Calculated properties

ZrHfSrBaO6 (space group F-43m, #216) was studied in r2SCAN+U ΔSCF, scaled to measurement, where its est. first 4f-to-5d transition energy of Ce(III) in absorption equals 4.07 eV.

Ba2CaZrH2O4 (space group P4/mbm) was studied in PBEsol ΔSCF, scaled to measurement, where its est. first 4f-to-5d transition energy of Ce(III) in absorption equals 1.40 eV.